C15H18O5 [P21] by r2SCAN+rVV10 -> energy above hull 180 meV/atom, cohesive energy 4.83 eV/atom, density 1.42 g/cm³
LaScPt₂Zn [I4̄m2], (001) plane strained biaxially by +1.5% by PET-OMAD-S (machine-learned potential) -> lowest optical phonon at the zone centre (negative if imaginary) 58.11 cm⁻¹
ordered Hf₀.₅Zr₀.₅O₂ [P4̄m2] by r²SCAN -> Frohlich mass (hole) 1.8 m_e, Frohlich mass (electron) 1.0 m_e
Zr₃Sn [Pm3̄m] by rSCAN -> volume 22 Å³/atom; vs measured: Zr3Sn (Pm-3n): volume 22.31 Å³/atom (diffraction)
La₂Mn₂Cu₁₅ [R3̄m] by r²SCAN -> electrons per atom (filled shells, Cu 3d) 9.7, band centre from the Fermi level (filled shells, Cu 3d) -3.24 eV
YInSe3 [R3m], at 300 K by r2SCAN+rVV10 -> median free path (heat carriers) 49 nm, median speed (heat carriers) 1.7 km/s, median lifetime (heat carriers) 24 ps
FeCoIn [P6₃/mmc] by MACE-MPA-0 (machine-learned potential) -> formation energy 0.2 eV/atom
orthorhombic LaYO3 [Pnma], F on O's site, site 8d at 0.19 0.57 0.69, in the growth that favours it most by r2SCAN with HSE06 band edges (remark: further charges may be stable) -> formation energy with Fermi level in mid gap -0.82 eV